MACE-MPA-0 (machine-learned potential) gives ZrFeNi6 in P4/mmm, No. 123 an average volume per atom of 12.3 A^3/atom. r²SCAN+rVV10 gives Cs2LaPrSe4 in P2/m an average volume per atom of 35.2 A^3/atom. As measured, CsSnCl3 (Pm-3m) has a volume of 33.35 Å³/atom (diffraction). r²SCAN+rVV10 predicts that caesium tin chloride (CsSnCl3) in Pna21, No. 33 has an average volume per atom of 33.6 A^3/atom. DFT (PBEsol) gives CaFeO4 in I41/a an average volume per atom of 12.1 A^3/atom. PBEsol+D3(BJ) gives anti-Ruddlesden-Popper Ca4P2O an average volume per atom of 20.4 A^3/atom. r2SCAN meta-GGA predicts that CuAg4 in I4/mmm, No. 139 has an average volume per atom of 16.1 A^3/atom. PET-MAD-S 1.6 (machine-learned potential) gives Ta10Nb3 in P-1, No. 2 (at 3 GPa) an average volume per atom of 17.8 A^3/atom. DFT-LDA gives BaSrAl2Ga2O8 in P-3 an average volume per atom of 13.6 A^3/atom. r2SCAN meta-GGA gives NaMgBr2Cl in Cmcm, No. 63 an average volume per atom of 24.2 A^3/atom. r²SCAN+rVV10 gives defect chalcopyrite zinc indium telluride an average volume per atom of 33.4 A^3/atom. HSE06 hybrid DFT gives Nb3Al5As in C2, No. 5 an average volume per atom of 16.3 A^3/atom. r²SCAN+rVV10 gives RbMnPaS3 in Cmcm, No. 63 an average volume per atom of 25.3 A^3/atom. r2SCAN meta-GGA gives InGaAlVAs4 in Pm, No. 6 an average volume per atom of 24.4 A^3/atom. r2SCAN meta-GGA gives ordered PdGe0.75Si0.25 in Pm, No. 6 an average volume per atom of 15.8 A^3/atom. r2SCAN meta-GGA gives MnIrB in Pm an average volume per atom of 11.5 A^3/atom. r²SCAN+rVV10 predicts that KNaZnTe2 in C2/c, No. 15 has an average volume per atom of 33.4 A^3/atom. vdW-DF2 gives Ga2SSeTe in Cm, No. 8 an average volume per atom of 29.5 A^3/atom. r2SCAN meta-GGA predicts that Fe5Co3Ni2 in R-3m has an average volume per atom of 11.4 A^3/atom. r2SCAN meta-GGA gives Sc2TiCN2 in I4/mmm an average volume per atom of 11.0 A^3/atom. r2SCAN meta-GGA predicts that Mg2ZnP2 in P3m1, No. 156 has an average volume per atom of 18.3 A^3/atom. r²SCAN+U+rVV10 gives Cr3SBr7 in P3m1, No. 156 an average volume per atom of 24.9 A^3/atom. r²SCAN+D3(BJ) gives C16H4Br4N4 in P-1, No. 2 (+1.2% biaxial strain in the (100) plane) an average volume per atom of 13.7 A^3/atom. r2SCAN meta-GGA gives Hf3RuGa3 in Cmcm, No. 63 an average volume per atom of 17.6 A^3/atom. MS-PBEl predicts that Ba2NbMoO6 in Fm-3m, No. 225 (at 20 GPa) (remark: not the ground state) has an average volume per atom of 12.4 A^3/atom.